GaNiHf (P6̄2m) / r²SCAN / shear modulus 92.6 GPa / elastic modulus 234 GPa
NiCuO₃ (R3̄), neutral oxygen-site vacancy, oxygen chemical potential at its upper limit / r²SCAN / energy of formation 1.65 eV
thortveitite-type scandium disilicate / PET-OMAD-S (machine-learned potential) / G_VRH 69.76 GPa / E_Hill 183.3 GPa / VRH Poisson's ratio 0.314 / vL (polycrystal) 8.705 km s⁻¹ / speed of sound (shear waves, polycrystal) 4.534 km s⁻¹ / ΘD (elastic) 669.5 K; vs experiment: Young's modulus 229 GPa (beta (type C), ceramic, 300 K, nanoindentation)
PtMgLiAs (F4̄3m) / r²SCAN / net magnetic moment μ 0.00 μ_B/atom